ScHf2Co4Ge4 (space group Immm) by r²SCAN => NN Co–Ge separation 2.37 Å, NN Hf–Ge separation 2.76 Å, NN Sc–Ge separation 2.76 Å
trigonal RbTlMgBr₆ (space group #149) by r2SCAN+rVV10 shifted to the HSE06 gap => refractive index perpendicular to the c axis at 589 nm 2.04, n_c(589 nm) 1.93
tetragonal La₄SnSe₃ (space group #139), uniaxial strain ∥ [100]: -0.8% by r²SCAN (remark: without LO-TO splitting) => highest optical phonon frequency at Γ 178 cm-1
monoclinic La₂GaN₃ (space group #15), native N interstitial (Nᵢ) by r2SCAN with HSE06 band edges (remark: further charges may be stable) => zero-phonon line (ZPL) for electron capture at q = +1 1.56 eV, photoluminescence linewidth at room temperature for recombination of a conduction-band electron with the defect in charge state +1 0.52 eV
Cu4Zn3 (space group R-3), Al substituting for Zn, 16.7% Al by MGGAC => N(E) within ~0.4 eV of E_F 0.242 states/eV per atom
cubic Mg₃Bi₂ (space group #206), neutral Mg vacancy (VMg) by r²SCAN => change in net magnetic moment per vacancy 0.00 Bohr magnetons
orthorhombic V₄P₃ (space group #63) by r²SCAN => shear modulus 110 GPa, Young's modulus (Y) 269 GPa, negative ratio of transverse to axial strain 0.23, calculated density 5.33 g cm⁻³, modulus of hydrostatic compression 161 GPa, A_U 0.21
rhombohedral ScHf₄P₅ (space group #166) by r²SCAN => number of 3d electrons per scandium atom in filled states 1.9, scandium 3d band centre (filled states only, Fermi level at zero) -3.44 eV, number of 5d electrons per hafnium atom in filled states 3.1, number of 3p electrons per phosphorus atom in filled states 3.9, phosphorus 3p band centre (filled states only, Fermi level at zero) -4.29 eV
KAuCl4 (space group P21/c) by LDA => formation enthalpy -1.10 eV/atom; vs observed: formation enthalpy = -609 kJ/mol (isoperibol solution calorimetry)
orthorhombic FeAl₃Si₂ (110)/rhombohedral Al₂O₃ (0001) stack by r2SCAN+rVV10 => shortest nearest-neighbor distance across the interface 1.88 Å, interfacial dipole shift 1.22 eV
tetragonal Ir₃NiCu₂ (space group #99) by revTPSS => N(E) within ~0.2 eV of E_F 0.960 states/eV per atom
C16H4Cl4N4 (space group P-1) by HSE06+D3 => a 5.845 Å, cell length b 6.168 Å, lattice parameter c 10.66 Å, calculated density 1.775 g cm⁻³, avg. NN distance r_NN 1.314 Å, shortest H–neighbor distance in the first coordination shell 1.081 Å
cubic W₂Ni₂₁B₆ (space group #225) by r²SCAN => optical absorption per unit volume of a small spherical particle in water between 400 and 700 nm 14 μm²/μm³, optical absorption per unit volume of a small spherical particle in water between 700 and 1350 nm 4.3 μm²/μm³
cubic Sr(NO₃)₂ (space group #205) by r²SCAN => maximum polar-mode LO frequency ω_LO 1480 cm-1
rhombohedral RbYS₂ (space group #160) by HSE06 => calculated E_g^dir 4.145 eV
tetragonal ordered MnCoPdGa₀.₅Al₀.₅ (space group #115) by HSE03 => net magnetic moment μ 1.42 μB/atom
orthorhombic MnGeO₄ (space group #65), at T = 600 K by r2SCAN+U => lattice thermal conductivity along the a axis 17 W m⁻¹ K⁻¹, lattice thermal conductivity along the b axis 15 W m⁻¹ K⁻¹, κ_L,c 29 W m⁻¹ K⁻¹
Tb3Pd7P4 (space group C2/m) by r²SCAN => unscreened intraband plasma energy 2.61 eV, minimum Drude plasma frequency over polarization directions 2.19 eV, first (lowest) plasmon energy 15.99 eV, solar energy absorption of an opaque layer 51 %, daylight transmittance of a 10 nm film 31 %, hyperbolic window width 0.00 eV
orthorhombic Co₂Si (100)/chalcopyrite AgGaTe₂ (110) stack by r2SCAN+rVV10 => shortest nearest-neighbor distance across the interface 2.32 Å, interfacial dipole shift -0.48 eV
tetragonal double perovskite Ba₂HoTaO₆, electrons by r2SCAN + spin-orbit coupling => peak relaxation-time-normalized power factor at room temperature 20 ×10¹⁰ W/(m K² s), peak relaxation-time-normalized power factor at 600 K 54 ×10¹⁰ W/(m K² s), peak relaxation-time-normalized power factor at 900 K 87 ×10¹⁰ W/(m K² s)
tetragonal YbFCl (space group #129), pressurized to 3 GPa by HSE06 => median of the optical transition energies 12.47 eV
triclinic Dy₂Co(SO₄)₂(TeO₃)₂ (space group #2) by r2SCAN+U => mean phonon frequency ⟨ω⟩ for Dy atoms 131 cm-1, mean phonon frequency ⟨ω⟩ for Co atoms 215 cm-1, mean phonon frequency ⟨ω⟩ for Te atoms 188 cm-1, mean phonon frequency ⟨ω⟩ for S atoms 687 cm-1, mean phonon frequency ⟨ω⟩ for O atoms 479 cm-1
monoclinic C₇H₃Br₂NO₅ (space group #14) by r2SCAN+rVV10 => distance to the convex hull 401 meV per atom, E_coh per atom 4.94 eV/atom, calculated density 2.54 g cm⁻³
Fm-3m CsH(110) on Fd-3m ZnAl2O4(110) by r2SCAN+rVV10 with HSE06 band edges => barrier height for holes going from CsH to ZnAl₂O₄ 2.84 eV, barrier height for electrons going from ZnAl₂O₄ to CsH 0.0180 eV